Calculated properties

crystal & symmetry & system & theory & result & measured \\
\hline
6H-silicon carbide & P6$_3$mc & P63mc starting geometry (form 2) & GFN1-xTB (tight binding) & computed band gap 2.27 eV & band gap = 3.0 eV (6H, 300 K) \\
InAl3N3P & Cm & - & r²SCAN & density of states within about 0.4 eV of the Fermi level 0.066 states/eV per atom & - \\
intermetallic RuIrCuAg & P4mm & - & r²SCAN & lowest optical phonon at the zone centre (negative if imaginary) 92.21 cm⁻¹ & - \\
intermetallic Li$_2$PtCd & F$\bar{4}$3m & - & r²SCAN & share of sunlight that a flat surface absorbs 28 %; plasmonic quality −ε1/ε2 at 633 nm 1.24; reflectance at 633 nm 74 %; transmittance of daylight through a film 10 nm thick 39 %; contrast of the reflectance between polarisations at 633 nm 0 points; ratio of the second-greatest to the greatest of the three principal plasma energies 1 & - \\
BaSrCuO$_3$ (barium strontium copper oxide) & C2/m & - & MACE-MPA-0 (machine-learned potential) & lowest optical phonon at the zone centre (negative if imaginary) 69.73 cm⁻¹ & - \\
BaTiGe3O9 & P-6c2 & - & r2SCAN+rVV10 & volume 14.6 Å³ per atom & - \\
Ba$_2$ThMn$_2$As$_4$ (barium thorium manganese arsenide) & R$\bar{3}$m & - & r²SCAN & formation energy -1.21 eV per atom & - \\
HfZrSe2Te2 & P2/m & sheet, 4 layers & PBE+D3(BJ) & cleavage energy 0.50 J/m² & - \\
Sb$_2$OTe$_2$ & C2/m & sheet, layer count 1 & PBE+D3 & cleavage energy 0.40 J/m² & - \\
ordered W$_{0.25}$Mo$_{0.75}$Te$_2$ & P$\bar{6}$m2 & neutral point defect V$_\text{Te}$ (site 4 of 4), simulation box of 36 atoms & rVV10 & net spin moment of the cell 2 μB; largest spin moment on one atom 0.539 μB & - \\
InTiNbN$_4$ (indium titanium niobium nitride) & Ima2 & - & PBEsol, of the electrons alone, at long wavelengths & refractive index 3.433; birefringence 0.115 & - \\
intermetallic LaNi$_2$In & Pmma & - & r²SCAN & density 7.97 g/cm³; cohesive energy 4.33 eV/atom; states at Fermi level 0.52 per eV per atom & - \\
TaTe2 & P63mc & sheet, 4 layers & PBE+D3(BJ) & cleavage energy 0.70 J/m² & - \\
beta-divanadium hydride & C2/m & - & r²SCAN & magnetic moment 0.00 μB per atom & - \\
YPdB$_4$ (yttrium palladium boride) & Cmmm & - & PBE & density 6.25 g/cm³; energy above competing phases 103 meV/atom; cohesive energy 5.94 eV/atom; states at Fermi level 0.34 per eV per atom & - \\
SnGeSeTe & R3m & ε$_{biax}$ = +1% in the (11$\bar{2}$0) plane, all other strains zero & LDA & computed smallest direct gap 0.401 eV & - \\
Cs$_2$GaH$_3$ (cesium gallium hydride) & P$\bar{3}$m1 & - & an optimally tuned hybrid with spin-orbit coupling & computed band gap 2.18 eV & - \\
MnCo2Pt2 & C2/m & - & r²SCAN & largest atomic moment 3.85 μB; magnetisation 1.45 T; size of the spin polarisation at Fermi level 44 %; lead of parallel spins over the best other order 29.8 meV per magnetic atom & - \\
KHBr$_2$ & I4/mcm & - & HSE06 & formation energy -1.09 eV per atom & - \\
KNi4As2 & R-3m & - & r²SCAN & formation energy -0.31 eV per atom & - \\
KFeSe$_2$ (potassium iron selenide) & C2/c & transition: Néel & r2SCAN linear response & Curie-Weiss temperature by linear response -2045 K; magnon bandwidth by linear response 216 meV; magnon speed by linear response 92.7 km/s & - \\
cubic boron arsenide & - & - & revPBE & computed band gap 1.20 eV & band gap = 1.83 eV (zincblende, single crystal, UV-Vis transmission) \\
Ag$_5$NBr$_2$ & R$\bar{3}$m & using the Ag$_5$NI$_2$ cell parameters & PBEsol & density of states within about 0.2 eV of the Fermi level 0.220 states/eV per atom & - \\
Cs$_2$Sn$_2$S$_5$ (cesium tin sulfide) & C2/c & - & r2SCAN+rVV10 & volume 33.6 Å³ per atom & - \\
intermetallic Ni$_4$PdPt & P4/mmm & - & r²SCAN & formation energy -0.04 eV per atom & - \\
Cs3AuTe & R-3, rhombohedral & - & PBE & formation energy -0.69 eV per atom & - \\
Li$_2$SnN$_2$ (lithium tin nitride) & P$\bar{3}$m1 & (10$\bar{1}$1) face, slab thickness = 10.1 Å & PBE0@PBE & surface electron affinity 2.18 eV & - \\
Mg3SnI6Cl2 & P-3m1 & - & DD-r2SCANH with spin-orbit coupling & computed band gap 3.79 eV & - \\
cubic K$_2$LiAlF$_6$ & Fm$\bar{3}$m & - & the RPA on formation and cohesion (on PBEsol's orbitals) & formation energy by the RPA -3.42 eV per atom; cohesive energy by the RPA 4.41 eV per atom & - \\
intermetallic LiAg (001) & I4$_1$/amd & slab thickness = 7.5 Å & PBE & surface energy 0.68 J/m² & - \\
NaCa$_2$Cu$_3$Sb$_3$ (sodium calcium copper antimonide) & P$\bar{6}$m2 & - & r²SCAN & phonon-limited resistivity at 300 K 18.0 μΩ cm & - \\
Li8SnO6 & R-3 & - & PBE & volume 9.0 Å³ per atom & volume = 8.77 Å³/atom (diffraction) \\